DFT results

Q: What does r²SCAN+rVV10 give for a substitutional Ca impurity at the Mg site in rhombohedral MgLa2MnO6 (R-3, no. 148) (1/4 substitution)?
A: The computed largest gap near EF is 2.742 eV and the computed energy gap between occupied and unoccupied states is 2.742 eV.

Task: estimate the DFT-LDA result for tetragonal Ti2SiC (P4/mmm, no. 123).
Answer: min. optical phonon freq. at Γ (imag. as negative) 77.41 1/cm

Q: What does r2SCAN meta-GGA give for YbO (Fm-3m)?
A: The cell volume per atom is 13.6 A^3/atom.
In experiments on it, the volume is 14.35 Å³/atom (diffraction).

Q: What does r2SCAN meta-GGA give for tetragonal Ti8MoWIr6 (I4/mmm, no. 139)?
A: The theoretical density is 12.45 g/cc, the average nearest-neighbour interatomic distance is 2.673 Å, the cell parameter a is 4.441 Å, the cell parameter along the c axis is 24.55 Å and the mean distance between the iridium site and the 14 closest atoms is 2.877 Å.

Q: What does r²SCAN + spin-orbit coupling give for AuTeI (P21/c) (remark: The undoped crystal's own electrons and holes change the coefficient by 10 μV/K or more up to 10¹⁸ per cm³ at 600 K and up to 10¹⁹ at 900 K, and the second set's often at heavier doping and lower temperature too. Those values hang on the gap, and on giving electrons and holes the same relaxation time. r2SCAN usually makes a gap too narrow. HSE06 gives these bands a gap of 1.15 eV)?
A: The intrinsic S at T = 600 K (DOS scattering model) is -5 μV/K and the intrinsic S at T = 900 K (DOS scattering model) is -14 μV/K.

Q: What does r2SCAN meta-GGA give for hexagonal HoAuGe (P63mc, no. 186)?
A: The Bader volume averaged over Ho sites is 16.0 Å^3, the Bader volume averaged over Au sites is 25.1 Å^3 and the Bader volume averaged over Ge sites is 20.4 Å^3.

Q: What does r²SCAN with HSE06 band edges give for IrGe on top of GaN(10-10) (remark: this method failed its lab check)?
A: The Schottky barrier Φn is 0.94 eV and the Schottky barrier Φp is 2.21 eV.

Q: What does r2SCAN meta-GGA give for cubic Ho2CdS4 (Fd-3m, no. 227) (remark: 4f moments left out)?
A: The magnetic moment per atom is 0.00 μB per atom.

Q: What does r²SCAN+rVV10 give for orthorhombic Ba3Sb2O (Pbam, no. 55)?
A: The Vzz(O) is -1.39 ×10²¹ V/m², the O quadrupolar asymmetry parameter ηQ is 0.81, the magnitude of e²qQ/h at the O site is 0.862 MHz and the max. NQR freq. (O) is 0.235 MHz.

Q: What does r2SCAN meta-GGA give for cubic TiFeRhAl (F-43m, no. 216)?
A: The electron polaron coupling constant α is 0.155, the electron polaron binding energy Ep is 6.6 meV, the m*_pol (electron) is 0.76 m0, the αh is 0.107, the binding energy E_pol of a hole polaron is 4.5 meV and the effective mass of the hole polaron is 0.37 m0.

Task: estimate the r²SCAN + spin-orbit coupling result for CaPbSe2 (P4/mmm).
Answer: valence-band spin splitting 0.00 meV, valence-band spin-splitting coefficient α 0.00 eV Å, magnitude of the conduction-band spin splitting 0.00 meV and k-linear conduction-band spin-splitting coefficient 0.00 eV Å

Q: What does r2SCAN meta-GGA give for orthorhombic HfRhIn (Cmcm, no. 63)?
A: The bandgap calculated with spin–orbit coupling (SOC) is 0.00 eV.